First-principles data

DFT-r2SCAN run on Cs9Mo6Re5O40 (space group P1), no spin finished: V/N = 21 Å^3/atom
DFT-PBEsol run on rock-salt ScS (space group Fm-3m) finished: V/N = 17 Å^3/atom; vs measured: volume 17.23 Å³/atom (diffraction)